DFT results

CaLa₂MgAl₂ [Cmmm] by DFT-PBE => calculated band gap 0.00 eV
Na₂CuAu₃ [R3̄m] by DFT-r2SCAN => formation energy from the elements -0.31 eV atom⁻¹
LiSrAs [Pnma] by DFT-HSE06 => volume 23.1 Å3/atom; vs lab value: volume = 23.13 Å³/atom (295 K, diffraction)
wurtzite AlN [P63mc] by r2SCANh => calculated band gap 5.67 eV; vs lab value: band gap = 6.0 eV (hexagonal)
ZrWTi₂C₄ [I4̄m2] by DFT-PBE (remark: doubtful: it includes the strain energy of another functional's geometry) => formation energy from the elements -0.66 eV atom⁻¹
NdNiGe [P4/nmm] by DFT-r2SCAN (remark: 4f moments left out) => magnetization M 0.00 μB/atom
A15 Mo₃Pt [Pm3̄n] by DFT-r2SCAN => volume 15.5 Å3/atom; vs lab value: volume = 15.50 Å³/atom (diffraction)
Y₃Sc₃OsTe₂ [P6̄2m] by DFT-r2SCAN => calculated band gap 0.00 eV
Ga₂Al₂SeS₅ [Cm] by optB86b-vdW => volume 19.4 Å3/atom
Ni2HgIn [Fm-3m] by a learned potential, Reuss's bound at 300 K, on a structure that the potential relaxed and DFT didn't => Reuss-averaged bulk modulus BR at room temperature (ML potential) 129.2 GPa
beta-magnesium silicide, -1% biaxial strain parallel to (110) by DFT-PBEsol (remark: without LO-TO splitting) => highest optical phonon frequency at Γ 297 1/cm; vs lab value: unstrained Mg2Si (Fm-3m): highest zone-centre phonon = 266.9 cm⁻¹ (300 K, infrared-active TO mode)
MoBe₁₂ [I4/mmm] by DFT-r2SCAN => formation energy from the elements -0.13 eV atom⁻¹
zirconium [Fm3̄m] by PET-OMAD-S (machine-learned potential) => C11 77.03 GPa, C12 82.62 GPa, C44 31.80 GPa
IrSeBr [F4̄3m] by r2SCAN+rVV10 => formation energy from the elements -0.33 eV atom⁻¹
HfZrC [R3m] by PET-OMAD-S (machine-learned potential) => C44 12.98 GPa, Poisson's ratio (Hill) 0.356, polycrystalline longitudinal elastic wave velocity vl 4.310 km/s, transverse acoustic velocity vT in polycrystalline form 2.038 km/s, Debye temperature from elastic wave velocities 268.0 K
Li2TiN2 [P42/nmc] by DFT-r2SCAN => formation energy from the elements -1.16 eV atom⁻¹
AlB3 [R-3m] by PBEsol with the coupling to phonons => electronic heat capacity coefficient γel 3.59 mJ/(mol K²)
AgCuTi₂ [P3m1] by DFT-r2SCAN => formation energy from the elements 0.10 eV atom⁻¹
Mn₂TlSbTe [I4mm], transition: Néel by r2SCAN fit to orders, Monte Carlo => Néel temperature from energy mapping 371 K
ordered Hf₀.₅Ti₀.₅C [I4₁/amd] by PET-OMAD-S (machine-learned potential) => wavenumber of the lowest-lying optical phonon at the Brillouin zone centre (negative if imaginary) 164.2 1/cm
NaLaSe2 [R-3m] by DFT-r2SCAN => static εr 13.9
chalcopyrite magnesium germanium phosphide by DFT-r2SCAN => formation energy from the elements -0.40 eV atom⁻¹
HfZr₂CN₂ [P3̄m1], neutral point defect Hf(Zr), supercell of 24 atoms by vdW-DF-C09 => electronic density of states near the Fermi level (within about 0.4 eV) 0.287 states/eV per atom
InAl₂P₂As [P3m1], neutral point defect V(P) (next to 3 Al and 1 In), supercell of 24 atoms by vdW-DF2 (remark: doubtful: the moment doesn't fit the electron count, so bands are partly filled on this k-mesh) => net spin magnetisation per cell 0.778 μ_B, highest spin magnetic moment among all atomic sites 0.159 μ_B